Simulation summary

[mBEEF] beryllium cadmium telluride (BeCd₂Te₃) in P3m1, trigonal, -2.4% biaxial strain in the (0001) plane: strain energy = 10.01 meV/atom, mean in-plane stress σ∥ (positive = tensile) = -2.013 GPa
[SevenNet-0 (machine-learned potential)] silver gallate in I-42d, tetragonal, +1.2% uniaxial strain along [110]: average volume per atom = 14.1 Å3/atom [lab value: unstrained AgGaO2 (Pna21): volume 13.59 Å³/atom (293 K, diffraction)]
[DFT-r2SCAN] calcium zinc tin oxide (Ca₂ZnSnO₅) in Cmc2₁, orthorhombic: max. phonon frequency = 695 cm-1, ωLO,max at Γ = 694 cm-1, average phonon wavenumber = 323 cm-1, TD derived from the average phonon frequency = 620 K, widest phononic band gap = 0 cm-1, E_ZPE = 60.1 meV/atom
[DFT-PBEsol] ReInAl2 in I4/mmm (remark: without LO-TO splitting): top zone-centre optical mode = 311 cm-1
[r2SCAN+rVV10 and r2SCAN] barium strontium magnesium antimonide (BaSrMgSb₂) in Cmc2₁, orthorhombic: effective e33 along the optimum direction = 0.74 C/m², largest longitudinal piezoelectric charge coefficient = 34.3 pC/N, maximum shear piezoelectric response d_shear = 43.6 pC/N, absolute value of the hydrostatic piezoelectric charge coefficient = 12.3 pC/N, maximum longitudinal piezoelectric voltage coefficient g33* = 196 mV m/N, max. thickness-mode k² = 9.8 %
[r2SCAN+rVV10] indium thorium chloride (In₂ThCl₆) in P2₁/c, monoclinic: energy above hull (E_hull) = 61 meV/atom, energy of cohesion = 4.01 eV/atom, mass density = 3.92 g/cm³, energy of formation including the spin-orbit interaction = -1.838 eV/atom
[DFT-r2SCAN] intermetallic Sc₃Ni₆Al₂ in Im-3m, cubic, (100) face, no spin: surface formation energy = 1.99 J/m^2
[DFT-r2SCAN] intermetallic Ti₂Zn₂Al in Cmmm, orthorhombic: elastic stiffness C11 = 227 GPa, elastic stiffness C12 = 75.4 GPa, elastic stiffness C13 = 62.6 GPa, elastic stiffness C22 = 217 GPa, elastic stiffness C23 = 61.9 GPa, elastic stiffness C33 = 203 GPa
[DFT-HSE06] L21 InPd₂Mn, at 2.5 GPa: lowest ω_opt(Γ) (< 0 if imaginary) = 114.1 cm-1
[DFT-r2SCAN] lanthanum rhodium palladium silicide (LaRhPdSi₂) in I-4m2, tetragonal: shear modulus μ = 43.7 GPa, Young's modulus (Y) = 118 GPa, Poisson ratio = 0.35, mass density = 7.53 g/cm³, modulus of hydrostatic compression = 127 GPa, universal anisotropy index A^U = 3.6
[SevenNet-0 (machine-learned potential)] intermetallic ZrTa₂W₃ in P4/mmm, tetragonal: lowest ω_opt(Γ) (< 0 if imaginary) = 62.16 cm-1
[r2SCAN+U] CrAlMgO₄ spinel in Imma, orthorhombic, (110) face, outermost layer a half layer of Mg, subsurface AlCrO₄, from the bulk band edges: surface ionisation energy = 5.40 eV